Compound; Space group; System; Functional; Remark; Result; experimental value
Li2Ti3O7; P21/m; -; Boltzmann equation in r2SCAN; -; "fractional contribution of intermode tunnelling to κph at T = 300 K from the phonon Boltzmann equation in r2SCAN 16.87 %; max-to-min anisotropy ratio of the phonon thermal conductivity at 300 K from r²SCAN BTE calculations 3.17; lowest directional κL at 300 K (r2SCAN) 2.16 W m⁻¹ K⁻¹; r2SCAN BTE mode-averaged phonon linewidth normalized by frequency at 300 K 3.31 %; isotropic average of the lattice thermal conductivity tensor at 300 K (Boltzmann transport, r2SCAN meta-GGA) 4.72 W m⁻¹ K⁻¹"; -
Y12Co6Pd; Im-3; -; DFT-r2SCAN; metallic, and in good metals electrons carry most of the heat; "B/G ratio 2.65; P-wave velocity VP 3.72 km/s; speed of sound (transverse waves) 1.87 km/s; average sound velocity 2.09 km/s; θD 217 K; minimum lattice contribution to the thermal conductivity 0.51 W m⁻¹ K⁻¹"; -
Rh2Pt; I4/mmm; (1 1 0) slab, thickness t = 9.5 Å; DFT-r2SCAN; -; vacuum work function 5.3 eV; -
LaAgZn3; Cmcm; -; DFT-r2SCAN; -; theoretical energy band gap 0.0 eV; -
Tl2NiCo3F12; C2/m; -; r2SCAN+U; -; hole mass 3° off the c-axis 13 m_e; -
sinoite (Si2N2O); -; -1.6% biaxial strain parallel to (100); DFT-r2SCAN; -; "unit cell dimension a 8.938 angstrom; lattice constant b 5.413 angstrom; c 4.778 angstrom; D_calc 2.878 g/cm³; average nearest-neighbor distance 1.659 angstrom; min. Si–1NN distance 1.626 angstrom"; "Si2N2O (Cmc21): a = 8.843, b = 5.473, c = 4.835 Å (diffraction, on the paper's own axes); unstrained Si2N2O (orthorhombic, Cmc21): density 2.81 g/cm³ (theoretical (full) density)"
gallium-germanium-selenium glass (5 at.% Ga, 25 at.% Ge and 70 at.% Se); -; -; r2SCAN+rVV10; a learned potential made the glass; "harmonic cV at 100 K 0.217 kJ/(kg K); harmonic cV at 150 K 0.263 kJ/(kg K); harmonic cV at 200 K 0.286 kJ/(kg K); harmonic cV at 250 K 0.298 kJ/(kg K); harmonic cV at 300 K 0.306 kJ/(kg K); harmonic cV at 400 K 0.313 kJ/(kg K)"; -
cubic Co2MnSn(111)/cubic La(111) junction; -; -; r2SCAN+rVV10; -; "separation work 3.71 J/m2; shortest film–substrate distance 2.30 angstrom; contact potential difference (CPD) 0.712 eV"; -
FrCu3S2; P-3m1; -; r2SCAN+rVV10; -; atomic volume 27 A^3/atom; -
K2IrBr2F4; C2/m; -; DFT-r2SCAN; -; magnetic moment 0.1 μB per atom; -
CoNiGeSi; Pm; -1% biaxial strain parallel to (001); DFT-PBEsol; -; atomic volume 12 A^3/atom; -
beta-Ba2TiO4; -; Ba 3d core level, reference: barium, in space group 229; DFT-r2SCAN; -; "core-level-to-VBM binding energy difference 777.99 eV; binding energy shift ΔEB -2.51 eV; initial-state contribution to the core-level shift -4.45 eV; final-state part of the XPS binding energy shift 1.94 eV"; -
AlIn3Br12; C2; -; r2SCAN+D3(BJ); -; theoretical smallest direct gap 3.271 eV; -
HfTaN2; Pbcm; -; DFT-HSE06; -; theoretical electronic band gap Eg with SOC included 0.00 eV; -
Sc2IrSi; P21/m; -; DFT-r2SCAN; -; "Bader volume averaged over Sc sites 11.1 Å3; Bader volume averaged over Ir sites 27.0 Å3; Bader volume averaged over Si sites 22.3 Å3"; -
CaLaO2I; P21/m; -; r2SCAN+rVV10; -; "electron DOS effective mass 2.4 m_e; effective conduction band density of states (300 K) 9.5e+19 cm⁻³; energy distance from the lowest conduction band to the next 0.00 eV; effective mass of a hole (m*h) 3.2 m_e; DOS effective mass m*_DOS (holes) 8.3 m_e; 300 K effective density of valence-band states NV 6e+20 cm⁻³"; -